| composition | unit cell volume [Å³], measured |
|---|---|
| PtCoO2 (delafossite, R-3m, hexagonal axes, Z = 3) | 123 |
| CaSe (Fm-3m, Z = 4) | 208 |
| La5Ge3 (hexagonal, P63/mcm, 16 atoms per cell) | 473 |
| Au6Hg5 (P63/mcm, 22 atoms per cell, synthetic) | 430 |
| Cs2TiP2O8 (P212121, 52 atoms per cell, diffraction) | 933 |
| K3MnO4 (γ, P213, Z = 4, powder, X-ray diffraction) | 562 |
| SrNi2Ge2 (I4/mmm, Z = 2) | 178 |
| NpCuPO (P4/nmm, 8 atoms per cell, 100 K, diffraction) | 117 |
| Si3N4 (γ (cubic spinel), Fd-3m, 56 atoms per cell, synchrotron radiation) | 463 |
| Mn6Ni16Si7 (Th6Mn23 type (G phase), Fm-3m, Z = 4) | 1390 |
| OsSi (CsCl type, Pm-3m, Z = 1) | 26 |
| BaFe15O23 (R-3m, hexagonal axes, Z = 6, diffraction) | 2520 |
| Ti5Si3 (Mn5Si3 type (D8_8), P63/mcm, Z = 2, exact alloy composition not known) | 249 |
| CuTe2 (pyrite, Pa-3, Z = 4, synthesized under high pressure) | 288 |
| ReO3 (Pm-3m, Z = 1, X-ray powder diffraction) | 53 |
| PuS (Fm-3m, 8 atoms per cell, diffraction) | 170 |
| Be5Pd (C15, F-43m, Z = 4, ordered) | 214 |
| ZnSe (cubic, F-43m, 8 atoms per cell) | 182 |
| Yb2Ni3B6 (Cmmm, Z = 2, diffraction) | 226 |
| BH4C6IClO2F (P-1, 64 atoms per cell, 123 K, diffraction) | 842 |
| Gd2Si3Rh (P63/mmc, 24 atoms per cell) | 454 |
| RbHgCl3 (cubic, Pm-3m, 5 atoms per cell) | 142 |
| LiGa (NaTl type, Fd-3m, 16 atoms per cell, 300 K) | 233 |
| H16C4SeN10O6 (P-1, Z = 2, 120 K, diffraction) | 683 |
| Ba3In2O5Cl2 (I4/mmm, Z = 2) | 447 |
| Fe23B6 (Fm-3m, Z = 4, diffraction) | 1250 |
| Ni3B7IO13 (F-43c, 192 atoms per cell, diffraction) | 1740 |
| CsCaBr3 (Pm-3m, 5 atoms per cell) | 184 |
| VC (NaCl type, Fm-3m, 8 atoms per cell) | 73 |
| Hg3TeO6 (Ia-3, 160 atoms per cell, diffraction) | 2400 |
| ScH4NF4 (Pnma, Z = 8, 93 K, diffraction) | 859 |
| LaAg (CsCl type, Pm-3m, Z = 1, polycrystal, 298 K, X-ray diffraction) | 55 |